Calculated properties

Compound	Space group	System	Theory	Remark	Result	experiment
Sr$_{2}$CoIrO$_{6}$	P-1	-	r²SCAN+U	-	volume per atom 12.3 A^3/atom	-
Mg$_{2}$CuAlSe$_{4}$	I-42m	Mg-site Zn (Zn$_{Mg}$), 1 out of 8	r²SCAN	-	cell parameter a 5.751 Å; unit-cell parameter c 11.43 Å; average bond length at the dopant site (4 nearest neighbors) 2.468 Å; ΔV/V (per-atom volumes) -0.910 %	-
KCoRhSe$_{3}$	P2$_{1}$/m	-	r²SCAN	-	K 3p orbital occupancy per atom 6.0; occupied K 3p band center relative to the valence band maximum -14.40 eV; Co 3d orbital occupancy per atom 7.6; occupied Co 3d band center relative to the valence band maximum -2.63 eV; Rh 4d orbital occupancy per atom 8.0; occupied Rh 4d band center relative to the valence band maximum -2.55 eV	-
Nb4GaC2P	P-6m2	-	HISS	-	D(E) averaged from about 0.4 eV below to about 0.4 eV above E$_{F}$ 0.292 states/eV per atom	-
Fm-3m Pt(111) on Fm-3m YB12(111)	-	-	r²SCAN+rVV10	-	W$_{sep}$ 5.01 J/m^2; smallest cross-interface atomic separation 2.20 Å; V$_{CPD}$ -0.349 eV	-
HfPd$_{7}$	Fm-3m	-	r²SCAN	-	DOS(E$_{F}$) (with SOC) 0.72 per eV per atom	-
(NH$_{4}$)$_{2}$MoO$_{4}$	C2/m	-	r²SCAN+rVV10 shifted to the HSE06 gap	-	n$_{b}$(589 nm) 1.77; n at 589 nm along the indicatrix axis 11° from the crystallographic c axis 1.77; index of refraction at 17° to the a-axis for a wavelength of 589 nm 1.79	-
Mo$_{5}$TeO$_{16}$	Pma2	-	HSE06	-	a-axis lattice thermal conductivity at 300 K (BTE, HSE06) 2.05 W/(m·K); lattice thermal conductivity κ$_{b}$ at 300 K from HSE06 BTE calculations 2.10 W/(m·K); component of the lattice thermal conductivity tensor along c at 300 K (DFT-HSE06, BTE) 1.89 W/(m·K); phonon MFP at 50% of cumulative κ$_{L}$ at 300 K from the HSE06 Boltzmann transport equation 4.1 nm; Tr(κ$_{L}$)/3 of the isotope-pure crystal at 300 K from the phonon Boltzmann equation with HSE06 2.04 W/(m·K); four-phonon scattering fraction for heat-carrying phonons at 300 K (BTE, HSE06) 17.3 %	-
LiPdGaF$_{6}$	P-31c	-	r²SCAN	-	elastic constant C$_{11}$ 135 GPa; elastic constant C$_{12}$ 60.5 GPa; elastic constant C$_{13}$ 67.2 GPa; elastic constant C$_{33}$ 112 GPa; elastic constant C$_{44}$ 54.6 GPa; elastic constant C$_{15}$ 16.5 GPa	-
BaCuGe	P-6m2	-	PBEsol	-	in-plane ρ$_{0}$ × λ (⊥ c) 11.78 10⁻¹⁶ Ω m²	-
Ru3P2	P-3m1	-	r²SCAN	-	reflectance (λ = 450 nm) 47 %; reflectance (λ = 550 nm) 47 %; reflectance (λ = 633 nm) 44 %; reflectance (λ = 650 nm) 43 %	-
YMgAu$_{2}$Ga$_{2}$	P-3m1	-	r²SCAN	-	free-carrier plasma frequency 5.72 eV; rms band velocity at the Fermi level 7.30 ×10⁵ m/s; ρ$_{0}$ × λ 11.6 ×10⁻¹⁶ Ω m²; minimum plasma energy ħω_p 5.09 eV; ω$_{p}$,max 6.02 eV; ρ$_{0λ}$ along the best axis 10.8 ×10⁻¹⁶ Ω m²	-
LaIrGeSi$_{2}$	I4mm	-	r²SCAN	-	absolute value of the nuclear quadrupole coupling constant of germanium 38.6 MHz; highest NQR transition frequency for Ge 6.43 MHz; V$_{zz}$ at the Si nucleus 6.38 ×10²¹ V/m²; η$_{Q}$(Si) 0.28	-
ScGeO	-	thin (100)-oriented layer, ca. 7 Å thick, in the ordered crystal's own setting	r²SCAN	-	E$_{vac}$ − E$_{F}$ 3.92 eV	-
BaCaIrGa	R3m	-	r²SCAN+rVV10	-	volume per atom 32.0 A^3/atom	-
SrCd4Sn2	P42/mnm	-	r²SCAN	-	computed bandgap 0.00 eV	-
Ba$_{2}$IrO$_{6}$	P6$_{3}$mc	-	HSE06	-	computed energy gap for one spin direction 1.62 eV	-
C$_{21}$H$_{14}$O$_{2}$Se	P1	-	r²SCAN+rVV10	-	volume per atom 10.2 A^3/atom	volume 10.96 Å³/atom (293 K, diffraction)
Ra$_{2}$GaGeN	P2$_{1}$/m	-	r²SCAN+rVV10	-	E_above_hull 0.0 meV per atom; E$_{coh}$ 3.69 eV/atom; ρ 7.08 g/cc; E$_{form}$ (SOC) -0.646 eV/atom	-
UNiIr$_{2}$	P4/mmm	-	r²SCAN	-	ρ 18.13 g/cc; formation energy with respect to competing phases 6 meV per atom; E$_{coh}$ 6.63 eV/atom; N(E$_{F}$) 1.17 per eV per atom	-
VOBr2	Immm	-	r²SCAN+U+rVV10	has imaginary modes; without LO-TO splitting	top zone-centre optical mode 340 cm^-1	-
CaLaFe4Ge4	P4/mmm	on the lattice of CaLaRu4Ge4	PBEsol	-	mean NN distance 2.546 Å; ⟨d$_{NN}$⟩ (Fe site, 4-fold coordination) 2.364 Å	-
La$_{2}$ScZrPt$_{2}$	Ibam	-	r²SCAN	-	absolute value of the nuclear quadrupole coupling constant of scandium 11.5 MHz; highest NQR transition frequency for Sc 2.46 MHz; V$_{zz}$ at the Zr nucleus 4.84 ×10²¹ V/m²; η$_{Q}$(Zr) 0.10; absolute value of the nuclear quadrupole coupling constant of zirconium 20.6 MHz; highest NQR transition frequency for Zr 6.17 MHz	-
Sr$_{3}$Al$_{2}$As$_{4}$	C2/c	(001) facet, top layer a half-occupied layer of Sr, then AlAs, from the bulk band edges	HSE06	-	surface EA 1.98 eV	-
melt-quenched amorphous 59Ta$_{2}$O$_{5}$–22Y$_{2}$O$_{3}$–19La$_{2}$O$_{3}$ (mol%)	-	-	r²SCAN+rVV10	a learned potential made the glass; this method failed its lab check; its conductivities tend to be low	κ$_{AF}$ at 300 K 0.702 W/(m·K); 300 K thermal diffusivity 0.310 mm²/s	-
Rb2AuCl	Cmcm	-	r²SCAN+rVV10	-	E_above_hull 17 meV per atom; E$_{coh}$ 2.95 eV/atom; ρ 4.74 g/cc; E$_{form}$ (SOC) -1.232 eV/atom	-
ZrNb$_{4}$Ru$_{5}$	P4/mmm	-	r²SCAN	-	absorptive part of the interband relative permittivity at 0.5 eV 96; absorptive part of the interband relative permittivity at 0.75 eV 49; absorptive part of the interband relative permittivity at 1 eV 29; absorptive part of the interband relative permittivity at 1.25 eV 22; absorptive part of the interband relative permittivity at 1.5 eV 20; absorptive part of the interband relative permittivity at 2 eV 23	-
hexagonal GaN(0001)A deposited on YOF(0001)	-	-	r²SCAN+rVV10	-	W$_{sep}$ 1.46 J/m^2; smallest cross-interface atomic separation 1.85 Å; dipole-induced potential shift at the interface 0.27 eV	-
Hf2Ge	I4/mcm	-3% biaxial strain in the (001) plane	HSE06	-	frequency of the lowest Γ-point optical mode (negative values denote imaginary frequencies) 92.19 cm^-1	-
RbLiZrS3	P21/m	-	r²SCAN	-	average Bader charge of Rb 0.84 e; average Bader charge of Li 0.86 e; average Bader charge of Zr 2.22 e; average Bader charge of S -1.31 e	-
Y$_{8}$RhGe$_{3}$Te$_{4}$	R-3m	-	r²SCAN+rVV10	-	Re(ε) at 633 nm 6.6; ε$_{2}$ at 633 nm 12	-
Mn$_{2}$Ir$_{5}$SiB$_{2}$	P4/mbm	-	r²SCAN	-	density of electronic states at ε$_{F}$ 0.15 per eV per atom	-